## trigonal BiAgP₂Se₆ in #149
DFT-HSE06 results
theoretical electronic band gap: 2.2 eV
observed: BiAgP2Se6 (R-3): band gap 1.6 eV (an indirect gap, at 20 K, by optical transmission, on a thin flake)

## rhombohedral LuRbTe₂ in #166
HSE06@PBE results
theoretical electronic band gap: 2.0 eV

## rock-salt calcium monotelluride in #225
revPBE results
theoretical electronic band gap: 1.9 eV
observed: optical gap 4.1 eV

## RbGaH4 in P4/nmm
DFT-PBEsol results
theoretical electronic band gap: 3.8 eV

## HgF2 in Fm-3m, -1.6% uniaxial strain along [111]
HSE06@PBE results
theoretical electronic band gap: 2.9 eV

## tetragonal InLa₂Ge₂ in #127
DFT-PBEsol results
theoretical electronic band gap: 0.0 eV

## rock-salt TaC in Fm-3m, -0.8% biaxial strain in the (001) plane
DFT (LDA) results
theoretical electronic band gap: 0.0 eV

## rhombohedral AuRbF₆ in #148
DD-r²SCANH with spin-orbit coupling results
theoretical electronic band gap: 7.2 eV

## trigonal LuLiTeSe in #164
DFT-HSE06 results
theoretical electronic band gap: 1.2 eV

## tetragonal ZnBeS₂ in #115, -2.4% uniaxial deformation along [100]
DFT-PBE results
theoretical electronic band gap: 2.9 eV

## tetragonal TiGe₃ in #139, with the lattice vectors of TiGa₃
DFT-PBE results
theoretical electronic band gap: 0.0 eV

## monoclinic AlBN₂ in #6, [010], [100] shear strain component = +3.6%
DFT (LDA) results
theoretical electronic band gap: 1.4 eV